First-principles data

| formula | space group | system | expt. | method | remark | result |
|---|---|---|---|---|---|---|
| VMg2O3 | P-3m1 | - | - | hybrid DFT (HSE06) | - | computed minimum direct energy gap 3.42 eV; density 4.31 g cm⁻³ |
| Ac2InSe4Br | Pbam | - | - | r2SCAN+rVV10 | - | density 7.34 g cm⁻³; energy relative to competing phases 7 meV/atom; cohesive energy 4.68 eV atom⁻¹ |
| MgLiCl3 | Cmc21 | - | - | DFT (PBE) | - | density 1.93 g cm⁻³; energy relative to competing phases 43 meV/atom; cohesive energy 3.33 eV atom⁻¹ |
| HgCs2Te2 | Ibam | - | - | r2SCAN+rVV10 | - | formation energy from the elements -0.95 eV atom⁻¹ |
| MoCu2Se4 | I-42m | - | - | hybrid DFT (HSE06) | - | computed minimum direct energy gap 1.92 eV |
| LiGeBO4 | I-4 | - | volume 9.99 Å³/atom (diffraction) | DFT (PBEsol) | - | V/N 10.0 Å^3/atom |
| rhombohedral CsGeCl3 | R3m | - | CsGeCl3 (hexagonal): density 3.15 g/cm³ (298 K) | hybrid DFT (HSE06) | - | computed minimum direct energy gap 3.14 eV; density 3.05 g cm⁻³ |
| BiTl2Sr | P4mm | - | - | DFT (r2SCAN) | - | formation energy from the elements -0.50 eV atom⁻¹ |
| GaInSb2 | C222 | - | - | DFT (PBE) | - | density of states within about 0.4 eV of the Fermi energy 0.436 states/eV per atom |
| orthorhombic VCrO4(1 1 0) | - | 4.6-Å-thick slab | - | PET-OMat-S (machine-learned potential) | - | γ_surf 0.43 J m-2 |
| YInScN3 | P3m1 | - | - | DFT (PBE) | doubtful | hole conductivity effective mass (directional harmonic mean) 0.431 m_0 |
| hexagonal perovskite NiRbCl3 | - | - | ordered moment 1.6 μB (for Ni, extrapolated to 0 K) | HSE03 | - | computed maximum bandgap in the neighbourhood of the Fermi energy 3.700 eV; computed occupied-unoccupied gap 3.700 eV; largest on-site spin moment 1.641 μ_B |